Calculated properties

HSE06@PBE run on GaAlInP₃ (space group P3m1) finished: calculated smallest direct gap = 1.894 eV
HSE06@PBE run on 2H-ZnS, at 10 GPa finished: calculated electronic band gap = 4.0 eV [experimental value: ZnS (2H, P63mc) at ambient pressure: band gap = 3.91 eV (2 K, gap at Gamma)]
r²SCANh run on CsAuS2 (space group C2/c) finished: calculated Eg (direct) = 2.46 eV, D_calc = 4.92 g/cc, decomposition energy ΔEd (compound minus competing phases) = 36 meV per atom
r2SCAN run on NbOsB (space group P-62m) finished: D_calc = 13.09 g/cc, decomposition energy ΔEd (compound minus competing phases) = 79 meV per atom, cohesive energy = 7.43 eV/atom, N(EF) = 0.54 per eV per atom
r²SCAN+U run on VO (space group P6₃/mmc) finished: average volume per atom = 10 A^3/atom [experimental value: VO (Fm-3m): volume = 8.57 Å³/atom (diffraction)]
r²SCAN+U run on Mn₃Fe₂Ti₃O₁₂ (space group P1) finished: maximum on-site magnetic moment = 4.13 Bohr magnetons, volume magnetization μ0M = 0.00 T, E(lowest non-FM order) − E(FM) = -82.6 meV per magnetic atom
r2SCAN run on HfZrGeSi (space group P4/mmm) finished: heat of formation = -0.7 eV/atom
r²SCAN+rVV10 run on YSc₂I₄Br₂ (space group P3̄m1) finished: calculated electronic band gap = 0.0 eV
r²SCAN+rVV10 run on CaGaBr (space group P3̄m1) finished: calculated electronic band gap = 0.0 eV
r2SCAN run on Co₂FeTiS₄ (space group Cm) finished: heat of formation = -0.7 eV/atom
HSE06 run on Cu2ScInO4 (space group R-3m) finished: magnetic moment = 0.0 μ_B/atom
r2SCAN run on MnCo₂PdN (space group P4mm) finished: heat of formation = -0.1 eV/atom
PBEsol run on rock-salt ScS, at 5 GPa finished: average volume per atom = 16 A^3/atom [experimental value: ScS (Fm-3m) at ambient pressure: volume = 17.23 Å³/atom (diffraction)]
HSE06 run on Mg₂V₂O₇ (space group C2/m) finished: calculated Eg (direct) = 4.19 eV
r2SCAN run on CaNiCuSi₂ (space group I4̄m2) finished: average volume per atom = 16 A^3/atom
r2SCAN run on Ca₂AsBr (space group I4₁/amd) finished: D_calc = 3.49 g/cc